DFT results

1T-SnSe2 (#164) (+0.75% axial strain in the [1-100] direction) was studied in r²SCAN+D3(BJ), where its cell volume per atom equals 26.4 Å³/atom. Experimentally, unstrained SnSe2 (P-3m1) has a volume of 25.64 Å³/atom (diffraction).
Within vdW-DF, YScCTe (#164) is found to have a cell volume per atom of 21.2 Å³/atom.
niobium nickel silicide (NbNi2Si3) (#160) was studied in PET-OMat-S (machine-learned potential), where its cell volume per atom equals 14.4 Å³/atom.
Within GGA-PBEsol, indium gallium aluminum antimonide (InGa2AlSb4) (#38) (biaxial ε∥ = -1%, (100) plane) is found to have a cell volume per atom of 29.8 Å³/atom.
zinc aluminum selenide (ZnAl2Se4) (#121) was studied in r²SCAN, where its cell volume per atom equals 24.0 Å³/atom. As measured, ZnAl2Se4 (I-4) has a volume of 23.58 Å³/atom (diffraction).
Within CHGNet 0.3.0 (machine-learned potential), cobalt nickel oxide (CoNi5O8) (#216) (biaxial ε∥ = +1%, (111) plane) is found to have a cell volume per atom of 10.3 Å³/atom.
Within r²SCAN, Ga4NPAs2 (#115) is found to have a cell volume per atom of 18.8 Å³/atom.
Within SevenNet-0 (machine-learned potential), CoNiCu3 intermetallic (#44) (at 20 GPa) is found to have a cell volume per atom of 10.4 Å³/atom.
β-NaN3 was studied in DFT-LDA, where its cell volume per atom equals 13.3 Å³/atom.
Sc2CoZn intermetallic (#123) was studied in r²SCAN, where its cell volume per atom equals 17.1 Å³/atom.
Ru4Si3 (Pnma) was studied in r²SCAN, where its cell volume per atom equals 12.7 Å³/atom.
B19 VPt was studied in r²SCAN, where its cell volume per atom equals 14.0 Å³/atom. Experiment gives VPt (P4/mmm) a volume of 14.08 Å³/atom (diffraction).
r-BN (R3m) was studied in r²SCAN+rVV10, where its cell volume per atom equals 8.7 Å³/atom. In experiments on BN (F-43m), the volume is 5.91 Å³/atom (diffraction).
Within r²SCAN, a random alloy of RuxTi1−xO2 (x = 0.5) (#136) is found to have a cell volume per atom of 10.5 Å³/atom.
Ba2NiPd (R3m) was studied in r²SCAN+rVV10, where its cell volume per atom equals 34.6 Å³/atom.
η-carbide-type Zr3Zn3O was studied in r²SCAN, where its cell volume per atom equals 15.7 Å³/atom.